DFT results

## Ta4Co2N [Fd-3m]
r2SCAN results
isobaric heat capacity at room temperature: 160.3 J/(mol K)
gravimetric heat capacity (T = 300 K): 0.187 J/(g K)
electronic contribution to the heat capacity: 2.8 J/(mol K)

## Bi2SbTe3 [P-3m1]
r2SCAN+rVV10, harmonic results
highest frequency in the r²SCAN phonon dispersion: 175 cm^-1
phonon entropy at 298 K calculated with r2SCAN: 298.2 J/(mol K)
largest-magnitude imaginary frequency in the r2SCAN phonon spectrum (shown as negative, 0 if none): 0 cm^-1
single-axis r.m.s. atomic displacement √⟨u²⟩ of Sb at T = 0 K (r2SCAN meta-GGA): 0.0431 Å
r2SCAN Sb-projected mean phonon frequency ⟨ω⟩: 100 cm^-1
mean force constant of Sb (r2SCAN): 88 N/m

## BaCo<sub>2</sub>Al<sub>3</sub> [Cmcm, #63]
r2SCAN results
convex hull distance ΔE<sub>hull</sub>: 151 meV atom⁻¹
E<sub>coh</sub>: 4.01 eV/atom
density of states at the Fermi energy: 0.57 per eV per atom
bare electronic specific heat coefficient γ: 7.98 mJ/(mol K²)
mass density: 5.10 g/cm3

## (110) NbPd surface [P4/mmm, #123], 9.8 Å thick
PBEsol+DMFT results
electronic specific-heat coefficient γ: 6.270 mJ/(mol K²)

## Co<sub>5</sub>Ni<sub>3</sub> [Cmmm, #65]
PBEsol+DMFT results
electronic specific-heat coefficient γ: 164.56 mJ/(mol K²)

## CaY<sub>5</sub>In<sub>4</sub> [P4/mmm, #123]
r2SCAN results
convex hull distance ΔE<sub>hull</sub>: 119 meV atom⁻¹
E<sub>coh</sub>: 3.69 eV/atom
density of states at the Fermi energy: 0.52 per eV per atom
bare electronic specific heat coefficient γ: 12.2 mJ/(mol K²)
mass density: 5.45 g/cm3

## Al<sub>2</sub>TiBr<sub>8</sub> [C2/c, #15]
r2SCAN+U+rVV10 results
50 K vibrational entropy: 92 J/(mol K)
100 K vibrational entropy: 202 J/(mol K)
200 K vibrational entropy: 352 J/(mol K)
298 K vibrational entropy: 451 J/(mol K)
600 K vibrational entropy: 635 J/(mol K)
1000 K vibrational entropy: 773 J/(mol K)

## ordered V<sub>3</sub>Ge<sub>0.5</sub>Si<sub>0.5</sub> [Pm-3, #200], pressurized to 6 GPa
PBEsol+DMFT results
electronic specific-heat coefficient γ: 23.284 mJ/(mol K²)

## RbGa<sub>3</sub> [I-4m2, #119]
r2SCAN results
isochoric heat capacity C<sub>V</sub> at T = 50 K: 45.6 J/(mol K)
isochoric heat capacity C<sub>V</sub> at T = 100 K: 76.0 J/(mol K)
isochoric heat capacity C<sub>V</sub> at T = 200 K: 92.4 J/(mol K)
isochoric heat capacity C<sub>V</sub> at T = 298 K: 96.4 J/(mol K)
isochoric heat capacity C<sub>V</sub> at T = 600 K: 98.8 J/(mol K)
isochoric heat capacity C<sub>V</sub> at T = 1000 K: 99.6 J/(mol K)

## Ca<sub>3</sub>Au<sub>2</sub>Zn [Pnma, #62]
r2SCAN results
convex hull distance ΔE<sub>hull</sub>: 19 meV atom⁻¹
E<sub>coh</sub>: 3.08 eV/atom
density of states at the Fermi energy: 0.60 per eV per atom
bare electronic specific heat coefficient γ: 8.52 mJ/(mol K²)
mass density: 6.22 g/cm3
E<sub>form</sub> (SOC): -0.668 eV/atom

## TaCoTe<sub>2</sub> [P2<sub>1</sub>/c, #14], pressurized to 6 GPa
PBEsol+DMFT results
electronic specific-heat coefficient γ: 7.080 mJ/(mol K²)

## YTiPt [P4/nmm]
PBEsol+DMFT results
electronic specific-heat coefficient γ: 8.616 mJ/(mol K²)

## ordered Hf<sub>0.5</sub>Zr<sub>1.5</sub>Pd [P4mm, #99]
r2SCAN results
convex hull distance ΔE<sub>hull</sub>: 0.0 meV atom⁻¹
E<sub>coh</sub>: 5.77 eV/atom
density of states at the Fermi energy: 0.60 per eV per atom
bare electronic specific heat coefficient γ: 4.26 mJ/(mol K²)
mass density: 9.29 g/cm3
E<sub>form</sub> (SOC): -0.497 eV/atom

## CaTa<sub>2</sub>Ru<sub>3</sub> [P4/mmm, #123]
r2SCAN results
convex hull distance ΔE<sub>hull</sub>: 0.0 meV atom⁻¹
E<sub>coh</sub>: 6.49 eV/atom
density of states at the Fermi energy: 0.28 per eV per atom
bare electronic specific heat coefficient γ: 3.90 mJ/(mol K²)
mass density: 11.38 g/cm3
E<sub>form</sub> (SOC): -0.349 eV/atom

## Y<sub>5</sub>Ni<sub>2</sub>Bi [I4/mcm, #140]
r2SCAN results
convex hull distance ΔE<sub>hull</sub>: 24 meV atom⁻¹
E<sub>coh</sub>: 4.50 eV/atom
density of states at the Fermi energy: 0.85 per eV per atom
bare electronic specific heat coefficient γ: 16.08 mJ/(mol K²)
mass density: 6.39 g/cm3
E<sub>form</sub> (SOC): -0.467 eV/atom

## Sb2O3 [Pccn]
r2SCAN results
50 K vibrational entropy: 18.5 J/(mol K)
100 K vibrational entropy: 45.5 J/(mol K)
200 K vibrational entropy: 92.5 J/(mol K)
298 K vibrational entropy: 129.0 J/(mol K)
600 K vibrational entropy: 205.5 J/(mol K)
1000 K vibrational entropy: 267.0 J/(mol K)
lab value: standard entropy = 123 J/(mol K) (298.15 K, evaluated compilation)